Q: What does EAM (force field) give for B2 MgPd?
A: The volume is 18 Å³ per atom.
Measurements on it find a volume of 15.19 Å³/atom (diffraction).

Q: What does r2SCAN give for Ta<sub>2</sub>VO<sub>4</sub> (Pnnm)?
A: The density is 9.90 g/cm³, the energy above competing phases is 83 meV/atom and the cohesive energy is 7.04 eV/atom.

Task: estimate the r2SCAN+rVV10 result for Ca<sub>4</sub>Bi<sub>2</sub>Se (Pbam).
Answer: density 4.75 g/cm³, energy above competing phases 91 meV/atom and cohesive energy 3.71 eV/atom

Task: estimate the r2SCAN result for Lu<sub>3</sub>N<sub>2</sub> (R-3m).
Answer: formation energy -1.6 eV per atom

Q: What does PBEsol give for ScInN<sub>2</sub> (P-4m2)?
A: The volume is 15 Å³ per atom.

Q: What does PBEsol give for NaNCSe (R3m)?
A: The volume is 21 Å³ per atom.

Task: estimate the r2SCAN+rVV10 result for CsRbK2Pt2 (P-3m1).
Answer: density 6.07 g/cm³ and cohesive energy 2.62 eV/atom

Q: What does PBEsol give for In<sub>3</sub>AlAs<sub>4</sub> (P-4m2)?
A: The bulk modulus is 59 GPa.

Q: What does PBE+D3(BJ) give for T2-MgAl<sub>2</sub>C<sub>2</sub> (+1.6% (11-20) biaxial strain, out-of-plane dimension fixed)?
A: The electron effective mass is 0.36 electron masses.

Q: What does r2SCAN+rVV10 give for aluminum phosphate (AlPO<sub>4</sub>) (Cmcm)?
A: The density is 3.53 g/cm³, the energy above competing phases is 26 meV/atom and the cohesive energy is 5.98 eV/atom.
Measurements on AlPO4 (berlinite (α-quartz type), P3121) find a density of 2.618 g/cm³ (298 K, X-ray diffraction).

Q: What does PBE+D3(BJ) give for MgCd<sub>2</sub>Zn<sub>3</sub>O<sub>6</sub> (P3m1) (+1% equibiaxial strain in (0001)) (remark: doubtful: the gap is so narrow that the bands may be inverted)?
A: The hole mass (harmonic mean over directions) is 0.494 m_e.

Q: What does HSE06@PBE give for rock-salt barium sulfide (Fm-3m)?
A: The calculated smallest direct gap is 3.157 eV.
In experiments on BaS (Fm-3m), the smallest direct gap is 3.94 eV (NaCl type, single crystal, 2 K, direct gap at X point).

Q: What does r2SCAN give for dilead oxycarbonate (Pb<sub>2</sub>O(CO<sub>3</sub>)) (P2<sub>1</sub>2<sub>1</sub>2<sub>1</sub>)?
A: The formation energy is -1.4 eV per atom.
When it is measured, the formation enthalpy is -920.5 kJ/mol (298 K).

Task: estimate the r2SCAN+rVV10, at 0 K, by one route result for K<sub>2</sub>TiO<sub>2</sub>F<sub>2</sub> (Fmm2).
Answer: spontaneous polarisation 25.0 μC/cm²

Q: What does LDA give for Co<sub>3</sub>Ni<sub>2</sub>RuP<sub>3</sub> (Amm2)?
A: The magnetic moment is 0.0 μB per atom.

Task: estimate the r2SCAN+rVV10 result for Cs<sub>2</sub>SeF<sub>6</sub> (Fm-3m).
Answer: calculated band gap 4.7 eV

Task: estimate the r2SCAN result for cubic copper(II) hexafluorozirconate.
Answer: volume 16 Å³ per atom

Q: What does r2SCAN+U give for MgNiF<sub>6</sub> (R-3)?
A: The magnetic moment is 0.0 μB per atom.

Q: What does r2SCAN give for Rh3H8 (I4/mmm)?
A: The volume is 7 Å³ per atom.

Q: What does r2SCAN give for galena (lead sulfide) (Fm-3m) (+3% (001) biaxial strain, out-of-plane dimension fixed)?
A: The energy relative to the unstrained cell is 20.53 meV/atom and the mean in-plane stress, positive in tension is 3.834 GPa.

Task: estimate the PBEsol+DMFT at 600 K, paramagnetic result for manganese(III) oxide (Mn<sub>2</sub>O<sub>3</sub>) (R-3) (double counting: following, kelvin: 600) (remark: probably too wide).
Answer: gap of the paramagnet by DMFT 2.7 eV
In experiments on Mn2O3 (ζ, perovskite, P-1), the band gap is 0.45 eV (direct).

Q: What does PBEsol give for Nb (Im-3m)?
A: The volume is 17 Å³ per atom.
In the lab, Nb (Im-3m) shows a volume of 18.56 Å³/atom (diffraction).

Q: What does r2SCAN give for BePdS2 (P42/mmc)?
A: The formation energy is -0.8 eV per atom.

Q: What does r2SCAN give for La<sub>3</sub>Al<sub>4</sub> (Immm)?
A: The magnetic moment is 0.0 μB per atom.